Task: estimate the r2SCAN result for Ir4SnSi3 [Pm].
Answer: reflectance at a wavelength of 450 nm 45 %, reflectance at a wavelength of 550 nm 42 %, reflectance at a wavelength of 633 nm 40 % and reflectance at a wavelength of 650 nm 40 %

Q: What does r2SCAN give for Si→Se substitution at the NiSi(001)/Si(001) junction interface (0.56×10¹⁴ cm⁻²) (remark: a nearly equal site gives another shift; the contact is strongly strained; the reference site may not be converged; an idealized interface; this method failed its lab check)?
A: The interfacial segregation energy (Si bulk reference) is -1.86 eV and the segregation energy E_seg from the NiSi interior is -1.90 eV.

Q: What does HSE06 with spin–orbit coupling give for mobile holes (h⁺) in TiSi2-type RuAl2?
A: The Seebeck coefficient (1e+18 cm⁻³ doping, 600 K) is 398 μV K⁻¹, the Seebeck coefficient (1e+19 cm⁻³ doping, 600 K) is 217 μV K⁻¹ and the Seebeck coefficient (1e+20 cm⁻³ doping, 600 K) is 73 μV K⁻¹.

Task: estimate the r²SCAN+rVV10 result for K4Ru2OCl10 (tetrapotassium decachloro-μ-oxodiruthenate) [I4/mmm].
Answer: C11 35.0 GPa, C12 9.6 GPa, C13 15.2 GPa, C33 40.1 GPa, C44 14.3 GPa and C66 9.0 GPa

Q: What does r²SCAN+U give for GaVF6 [R-3]?
A: The valence band effective density of states Nv at room temperature is 1.9e+21 per cm³ and the ΔE to next VB (same spin) is 0.00 eV.

Q: What does MACE-MPA-0 (machine-learned potential) give for In7N2P4As [R3m]?
A: The C44 is 21.84 GPa, the polycrystalline Poisson's ratio ν (Hill average) is 0.333, the empirically predicted hardness HV is 3.970 GPa, the polycrystalline P-wave velocity is 4.519 km/s, the transverse elastic wave velocity in the polycrystal is 2.262 km/s and the Debye temperature from elastic constants is 262.6 K.

Task: estimate the r²SCAN+rVV10 result for Ge2O3 [R-3] (at T = 300 K).
Answer: median heat-carrier MFP 200 nm, median velocity of the phonons responsible for heat conduction 3.8 km/s and median lifetime of heat-carrying phonons 51 ps

Q: What does r2SCAN give for Ni3Au2Ga2 [R-3m]?
A: The perceptual lightness L* is 78, the color coordinate a* is 2, the CIELAB b* is 13 and the CIELAB chroma is 14.

Task: estimate the DD-RSH-CAM result for ZnO [P3m1].
Answer: calculated VBM–CBM gap 3.78 eV
Experiment gives ZnO (hexagonal, P63mc) a band gap of 3.3 eV.

Q: What does HSE06, of the electrons alone, at long wavelengths give for macedonite (lead titanium oxide)?
A: The n_max − n_min is 0.007 and the refractive index (RI) is 2.288.
In experiments on it, the refractive index is 2.668 (ceramic, at 633 nm, 300 K, ellipsometry).

Q: What does r2SCAN give for Cu4InSb [F-43m]?
A: The calculated VBM–CBM gap is 0.00 eV.

Task: estimate the HSE06 result for Cl_N in a-Al50N50 (site-averaged) (remark: this method missed its lab check in oxides; a learned potential made the glass; only 1 of 6 sites gave a value).
Answer: vertical charge transition level above the VBM, charge +1 to +2 1.77 eV and EC − Et, vertical transition +1 → +2 1.96 eV

Task: estimate the r2SCAN result for Sb5Se8 [F-43m].
Answer: calculated VBM–CBM gap 0.00 eV

Task: estimate the r2SCAN result for Mg3Ni2Si [Fd-3m].
Answer: imaginary dielectric function ε2 (interband only) at 0.5 eV 17, imaginary dielectric function ε2 (interband only) at 0.75 eV 35, imaginary dielectric function ε2 (interband only) at 1 eV 37, imaginary dielectric function ε2 (interband only) at 1.25 eV 34, imaginary dielectric function ε2 (interband only) at 1.5 eV 34 and imaginary dielectric function ε2 (interband only) at 2 eV 25

Q: What does HISS give for the (100) surface of BaAg2BSe4 [I-42m] (13.6 Å film)?
A: The workfunction is 5.70 eV.

Task: estimate the r2SCAN result for Ti3Co2Pt [P4/mmm].
Answer: Re εr at 633 nm wavelength 9.7 and imaginary part of the dielectric function at 633 nm 17

Task: estimate the r²SCAN+rVV10 with HSE06 band edges result for MgSe(100) covered by SrTa2O6(100).
Answer: valence band offset (SrTa2O6 relative to MgSe) -3.64 eV and conduction band offset (SrTa2O6 relative to MgSe) -1.37 eV

Q: What does r2SCAN give for HfTi2Ga [Cmcm]?
A: The bulk modulus K is 120 GPa.

Task: estimate the r2SCAN result for NaDySiO4 [Pnma].
Answer: mh* (∥ b) 1.5 m₀ and m*h,∥c 3.8 m₀

Q: What does r2SCAN give for Y4RuAu3 [P4/mmm]?
A: The calculated band gap including spin-orbit coupling is 0.00 eV.

Q: What does MS0 give for AuCu2S2 [I4/mmm]?
A: The formation enthalpy is 0.01 eV atom⁻¹.

Q: What does r2SCAN give for V2MoAl [P42/mmc]?
A: The logarithmic volume derivative of the magnetic moment is 1.40 and the incompressibility K is 192 GPa.

Task: estimate the r2SCAN result for K2SrP4O12 [I-4].
Answer: optical dielectric constant 2.35, lowest zone-centre optical mode frequency 68 cm⁻¹ and highest Γ-point phonon frequency including LO–TO splitting 1329 cm⁻¹

Task: estimate the PBEsol result for AuRhS2 [R-3m].
Answer: direction-averaged hole mass mh (harmonic mean) 0.836 m₀, GH 34.82 GPa, Hill-averaged Young's modulus 95.36 GPa, C11 149.9 GPa and C12 71.28 GPa

Q: What does HSE06 give for Co3Mn2Cr3O16 [Cm]?
A: The calculated minimum direct energy gap is 2.08 eV.

Q: What does HSE06 give for Hf2Zr2Al3 [P6/mmm] ((0001) biaxial strain, ε = +2%)?
A: The average DOS within approximately ±0.2 eV of the Fermi level is 0.277 states/eV per atom, the strain-induced change in total energy is 12.89 meV per atom and the mean in-plane stress (negative in compression) is 4.988 GPa.

Task: estimate the r2SCAN result for MgHg5S3Te3 [P3m1] (remark: doubtful).
Answer: formation enthalpy -0.32 eV atom⁻¹

Q: What does r2SCAN give for Yb2CdGe2 [P4/mbm]?
A: The bulk modulus K is 62 GPa.

Q: What does r²SCAN+rVV10 give for K3DyY2Se6 [C2/m] (remark: 4f levels left out)?
A: The energy above the hull (EAH) is 0.0 meV per atom and the volumetric mass density is 4.52 g/cm^3.

Task: estimate the PBEsol result for HfPtNiAl [F-43m].
Answer: lowest zone-center optical phonon frequency (negative if imaginary) 62.26 cm⁻¹

Q: What does r²SCAN and r²SCAN+rVV10 give for HgAs2 [P-3m1]?
A: The static εr is 12.8.

Q: What does r2SCAN give for MgIrPtB [Amm2]?
A: The density of states at the Fermi level with spin-orbit coupling is 0.22 per eV per atom and the E_coh (SOC) is 5.37 eV atom⁻¹.